Calculated properties

CaLaAuTe$_3$ (P2$_1$/m)
functional: r2SCAN+rVV10
calculated E$_{gap}$: 0.6 eV

Pd2RhAl3 (P-3m1)
functional: HSE06
calculated E$_{gap}$: 0.0 eV

Pt$_5$Cu$_2$Al$_7$ (Cmmm)
functional: AM05
calculated E$_{gap}$: 0.0 eV

Li5InO4 (P2/m)
functional: HSE06
calculated E$_{gap}$: 5.0 eV

CuGa$_3$As$_2$Se$_2$ (P$\bar{4}$m2), at 3 GPa
functional: LDA
remark: doubtful: the gap is so narrow that the bands may be crossed or inverted
calculated E$_{gap}$: 0.1 eV

calcium thioaluminate (Fddd)
functional: HSE06
calculated E$_{gap}$: 4.6 eV
lab value: band gap = 4.63 eV (single crystal, 300 K, optical energy gap)

(PCl4)(Cl3) (P-421m)
functional: r2SCAN+rVV10
calculated E$_{gap}$: 2.9 eV

RbPrTe$_4$ (P4/nbm)
functional: r2SCAN+rVV10
remark: 4f levels left out
calculated E$_{gap}$: 0.5 eV

C$_{13}$H$_8$Co$_2$MoO$_7$ (P$\bar{1}$)
functional: HSE06
calculated E$_{gap}$: 2.4 eV

ordered In$_{0.6}$Al$_{0.4}$As$_{0.2}$Sb$_{0.8}$ (R3m)
functional: HSE12
calculated E$_{gap}$: 0.5 eV

Cs5H3I2 (C2/m)
functional: HSE06
calculated E$_{gap}$: 3.8 eV

Sb2O5 (Fdd2), -1% biaxial strain in the (001) plane
functional: CAM-B3LYP+SOC
calculated E$_{gap}$: 5.8 eV
lab value: Sb2O5 (phase not stated): band gap = 3.0 eV (anodic passive film on the metal)

Cs2PdF6 (Fm-3m)
functional: HSE06
calculated E$_{gap}$: 4.6 eV

LiSrInAs$_2$ (C2/m)
functional: HSE06
calculated E$_{gap}$: 0.8 eV

KPu$_2$O$_7$ (Cmmm)
functional: HSE06
calculated E$_{gap}$: 0.0 eV

Rb2Mo2O7 (Ama2)
functional: HSE06
calculated E$_{gap}$: 4.8 eV

WTa$_2$S$_2$Te$_4$ (P3m1)
functional: LDA
calculated E$_{gap}$: 0.0 eV

NaSrCdBi (F-43m)
functional: r2SCAN
remark: doubtful: the gap is so narrow that the bands may be crossed or inverted
calculated E$_{gap}$: 0.1 eV

SrMgAu$_4$Zn$_2$ (R$\bar{3}$m)
functional: r2SCAN
calculated E$_{gap}$: 0.0 eV

CoCuAl$_2$ (P4/mmm), using the RuCuAl$_2$ cell parameters
functional: optB86b-vdW+SOC
calculated E$_{gap}$: 0.0 eV

ordered AlSb$_{0.5}$As$_{0.5}$ (P$\bar{4}$m2)
functional: HSE06
calculated E$_{gap}$: 1.3 eV

NaSrCuF$_6$ (P312)
functional: HSE06
calculated E$_{gap}$: 4.3 eV

Fr$_2$AmTe$_3$O$_{12}$ (R$\bar{3}$m)
functional: HSE06
calculated E$_{gap}$: 3.2 eV

Cs(NH$_3$)$_2$NH$_2$ (C222$_1$)
functional: HSE06
calculated E$_{gap}$: 3.6 eV

ordered AuSn$_{0.5}$Ge$_{0.5}$As (P1)
functional: r2SCAN+D3(BJ)-ATM
remark: doubtful: the gap is so narrow that the bands may be crossed or inverted
calculated E$_{gap}$: 0.1 eV

Sr$_2$Te$_3$O$_8$ (C2/c)
functional: HSE06
calculated E$_{gap}$: 5.0 eV

LaZnSnH (P4/nmm)
functional: HSE06
calculated E$_{gap}$: 0.0 eV

ordered PdIn$_{0.75}$Al$_{0.25}$ (P4/mmm), (110)-oriented surface, d$_{slab}$ = 11.1 Å
functional: HSE12
calculated E$_{gap}$: 0.0 eV

ordered In$_{0.5}$Ga$_{0.5}$P$_{0.5}$As$_{0.5}$ (Pmn2$_1$)
functional: HSE06
calculated E$_{gap}$: 1.3 eV

LiCl·H$_2$O (Cmcm)
functional: HSE06
calculated E$_{gap}$: 6.9 eV

Ga8BiAs7 (F-43m)
functional: HSEsol
calculated E$_{gap}$: 0.6 eV

Zr2Zn2Sn (P-62m)
functional: r2SCAN
calculated E$_{gap}$: 0.0 eV